{"formula": "Cu7O8", "sg": "P2/m", "xc": "r2SCAN meta-GGA", "density [g/cm³]": 5.38, "cohesive energy [eV/atom]": 4.03, "states at Fermi level [per eV per atom]": 0.18}
{"formula": "TaWMoP3", "sg": "P3m1", "xc": "PW91", "density of states within about 0.2 eV of the Fermi level [states/eV per atom]": 0.447}
{"formula": "(H3O)PbI3", "sg": "R-3", "xc": "r2SCAN meta-GGA", "density [g/cm³]": 4.35, "energy above competing phases [meV/atom]": 13, "cohesive energy [eV/atom]": 2.76}
{"formula": "RbCuHgF6", "sg": "F-43m", "xc": "HSE06 hybrid DFT", "formation energy [eV per atom]": -1.83}
{"formula": "InP", "xc": "GLLB-SC", "hole mass (harmonic mean over directions) [m_e]": 0.181, "lab value": "hole mass 0.4 m_e (298 K)"}
{"formula": "Cr2NbWO8", "sg": "Cm", "xc": "HSE06 hybrid DFT", "theoretical least direct gap [eV]": 1.61}
{"formula": "NaPb2LaSe4", "sg": "I4/mmm", "xc": "a calculation of effective masses (r²SCAN on HSE06's structure, without spin-orbit coupling)", "mean hole mass [mₑ]": 0.21, "density-of-states mass of the electrons [mₑ]": 0.39, "electron mass in the lightest direction [mₑ]": 0.14, "electron mass in the heaviest direction [mₑ]": 0.88, "electrons' distance to the next band at their edge [eV]": 0.32, "density-of-states mass of the holes [mₑ]": 0.34}
{"formula": "V4MoO13", "sg": "Pm", "case": "no spin", "xc": "r2SCAN meta-GGA", "volume [Å³ per atom]": 13.1}
{"formula": "Ni3P", "sg": "R3", "xc": "DFT (PBEsol)", "lowest plasma frequency of any direction [eV]": 1.64, "highest plasma frequency of any direction [eV]": 1.66, "root-mean-square Fermi velocity [10⁵ m/s]": 1.63, "resistivity times mean free path [10⁻¹⁶ Ω m²]": 31.7, "resistivity times mean free path, along the best axis [10⁻¹⁶ Ω m²]": 31.6, "resistivity times mean free path, along the worst axis [10⁻¹⁶ Ω m²]": 32.0}
{"formula": "LiTbCr2O8", "sg": "P-4n2", "xc": "r2SCAN meta-GGA", "static dielectric constant": 8.1}
{"formula": "Ag2AuGaF6", "sg": "P21/c", "xc": "r²SCAN+rVV10", "theoretical band gap [eV]": 1.55}
{"formula": "Ba2LuAsO6", "sg": "Fm-3m", "xc": "HSE06 hybrid DFT", "volume [Å³ per atom]": 13.4}
{"formula": "Nb2B", "sg": "P-3m1", "xc": "r2SCAN meta-GGA", "volume [Å³ per atom]": 14.7}
{"formula": "BP", "sg": "F-43m", "case": "in the unit cell of BAs", "xc": "DFT (PBE)", "mean electronic relative permittivity": 9.421, "long-wavelength refractive index (mean over directions)": 3.069, "birefringence (extraordinary less ordinary index)": 0.000, "lab value": "unstrained BP (F-43m): refractive index 3; unstrained BP (zincblende, F-43m): electronic permittivity 8.6"}
{"formula": "YBiBr6", "sg": "R3", "case": "temperature: 300, bands: hse06, carriers: holes, doping: 19", "xc": "derived from HSE06 and from r²SCAN's bands fitted to HSE06's (with spin-orbit coupling)", "theoretical band gap with spin-orbit coupling [eV]": 3.31}
{"formula": "Y2B2Cl", "sg": "P-6m2", "xc": "DFT (PBE)", "theoretical band gap [eV]": 0.00}
{"formula": "CuMnF6", "sg": "P2/c", "xc": "r2SCAN meta-GGA", "volume [Å³ per atom]": 11.6}
{"formula": "LiBr", "sg": "F-43m", "xc": "DFT (PBEsol)", "remark": "without LO-TO splitting", "highest zone-center phonon frequency [cm⁻¹]": 295, "lab value": "LiBr (Fm-3m): highest zone-centre phonon 170 cm⁻¹ (film, far-infrared transmission)"}
{"formula": "stibnite Sb2S3", "sg": "Pnma", "case": "sheet, 1 layer", "xc": "PBE+D3(BJ)", "cleavage energy [J/m²]": 0.58}
{"formula": "NaCu2S2", "sg": "Pnnm", "xc": "r²SCAN, from the optical spectrum", "plasma energy of the free electrons [eV]": 3.34}
{"formula": "Cu2ZnGeO4", "sg": "P2/c", "xc": "HSE06+D3", "theoretical band gap [eV]": 2.27}
{"formula": "Tl3OI", "sg": "P63/mmc", "xc": "an optimally tuned hybrid (PBE-based)", "tuned share of exact exchange at short range [%]": 33.4, "spread of the Wannier function that it's tuned on [Å²]": 3.07}
{"formula": "Gd2MnCl", "sg": "P3m1", "xc": "DFT (PBE)", "largest atomic moment [μB]": 7.41, "magnetisation [T]": 0.83, "size of the spin polarisation at Fermi level [%]": 7, "lead of parallel spins over the best other order [meV per magnetic atom]": -1}
{"formula": "Na2Ca(CO3)2", "sg": "P1", "xc": "r2SCAN meta-GGA", "static dielectric constant": 7.8}